Simulation summary

| compound | symmetry | case | theory | V/N [Å^3/atom] | measured |
|---|---|---|---|---|---|
| ordered Ta₀.₂₅Nb₀.₇₅CoP | Pm, #6 | - | r2SCAN | 12.6 | - |
| Mo₅W₄Nb | P4/mmm, #123 | +2% strain applied along the [001] axis | PBEsol | 15.8 | - |
| PbCsSbBr₆ | P312, #149 | - | r²SCAN+rVV10 | 41.5 | - |
| BaCeAu2Sn2 | P-3m1 | - | r2SCAN | 28.3 | - |
| TaMoTiO₆ | P3̄1c, #163 | - | PBEsol | 11.0 | - |
| AlCo₅Ca₃Si₆ | Pmm2, #25 | - | r2SCAN | 15.2 | - |
| Na₃InP₂O₈ | P2₁/c, #14 | - | r2SCAN | 11.8 | volume = 11.91 Å³/atom (293 K, diffraction) |
| BaCu2S2 | Pnma | - | HSE06+D3 | 18.4 | volume = 19.67 Å³/atom (diffraction) |
| HfRh | Pm3̄m, #221 | - | r2SCAN | 17.1 | volume = 16.80 Å³/atom (diffraction) |
| NbO2 | Pa-3 | - | MACE-MPA-0 (machine-learned potential) | 11.2 | NbO2 (I41/a): volume = 11.59 Å³/atom (diffraction) |
| TiFe₂Ba₃O₉ | P3̄m1, #164 | - | r²SCAN+U | 12.6 | - |
| tetragonal mercury monoxide | - | - | r²SCAN+rVV10 | 14.3 | HgO (Imm2): volume = 16.13 Å³/atom (diffraction) |
| HgAg₂Yb₃Ge₃ | Amm2, #38 | - | PBEsol | 20.4 | - |
| NiCs₂P₂ | Cmcm, #63 | - | r²SCAN+rVV10 | 29.1 | - |
| Zn₇Mn₃ | C2/m, #12 | - | r2SCAN | 14.0 | - |
| edgarbaileyite (Hg₆Si₂O₇) | - | - | r2SCAN | 17.1 | volume = 16.74 Å³/atom (diffraction) |
| Ca2Zr3Ge4 | P21/c | - | PBEsol | 20.9 | - |
| InMg₃Y₄ | R3̄m, #166 | - | r2SCAN | 27.2 | - |
| GaAuV₆ | Pm3̄, #200 | - | r2SCAN | 14.2 | - |
| Bi₂Ca₃Ba₃SbH₃ | R32, #155 | - | SevenNet-0 (machine-learned potential) | 30.3 | - |
| Gd3MoO7 | P212121 | - | r²SCAN+U | 13.4 | - |
| ThBa₂Li₂Se₅ | C2/m, #12 | - | r²SCAN+rVV10 | 27.7 | - |
| ordered In₀.₅Ga₀.₅P | P4̄2₁m, #113 | (2,2) superlattice | PBEsol | 23.8 | - |
| Bi₂Tl₃SbSe₆ | C2/m, #12 | - | r²SCAN+rVV10 | 29.0 | - |